compound & symmetry & case & observed & theory & remark & cell volume per atom [Å3/atom] \\
\hline
Ca2 O6 Ru1 Ti1 & No. 14 & - & - & DFT (r2SCAN) & - & 11.2 \\
Co1 Nb10 Rh1 & No. 12 & biaxial ε$_{∥}$ = +1.5%, (100) plane & - & hybrid DFT (HSE06) & - & 17.0 \\
Re2 S4 Se2 V1 & No. 156 & - & - & rev-vdW-DF2 & - & 19.2 \\
Cd2ZnSSe2 & P3m1 & - & - & Stillinger-Weber (force field) & - & 25.0 \\
LaPtO & Cmcm & - & - & DFT-LDA & - & 18.6 \\
BaY2S3 & P-3m1 & - & - & DFT (PBEsol) & - & 23.2 \\
Ag1 C1 Pt1 & No. 12 & - & - & DFT (r2SCAN) & - & 14.3 \\
Ta0.75V2.25B2 & P4/mbm & random alloy & - & DFT (r2SCAN) & - & 10.5 \\
K2CaPu3O12 & C2/m & - & - & DFT (r2SCAN) & - & 16.0 \\
B3 AlP & - & - & - & SevenNet-l3i5 (machine-learned potential) & - & 20.8 \\
Cl1 K1 O2 & No. 63 & - & volume 18.07 Å³/atom (293 K, diffraction) & DFT-LDA & - & 15.5 \\
MnPt3O6 & Cmmm & - & - & SOGGA & not the ground state & 11.2 \\
Al1 C2 Cu1 V4 & No. 187 & - & - & DFT (r2SCAN) & - & 11.6 \\
SrCaAgF5 & Pmmn & - & - & DFT (r2SCAN) & - & 14.6 \\
SrMgIn2Al & I-4m2 & - & - & DFT (r2SCAN) & - & 26.3 \\
Al4 As1 S3 & No. 139 & - & - & HSE12 & - & 17.1 \\
La3Cd2As6 & C2/m & - & volume 24.46 Å³/atom (293 K, diffraction) & DFT (r2SCAN) & - & 24.9 \\
chalcopyrite CuAlSe$_{2}$ & - & - & volume 21.54 Å³/atom (diffraction) & r²SCAN+D4 & - & 21.4 \\
RhC6N6H3 & P-31m & -1.2% biaxial strain in the (0001) plane & - & DFT (r2SCAN) & - & 13.5 \\
Ti3Sb4 & I4/mmm & - & - & DFT (r2SCAN) & - & 21.2 \\
Cr1 Hf2 Mo3 & No. 166 & - & - & DFT (r2SCAN) & - & 17.3 \\
Ag1 C1 N1 S1 & No. 15 & - & volume 18.00 Å³/atom (293 K, diffraction) & DFT (r2SCAN) & - & 17.8 \\
WPt2Ni & I4/mmm & - & - & AM05 & - & 13.7 \\
Al6 Be1 O10 & No. 14 & - & - & optB86b-vdW & - & 8.8 \\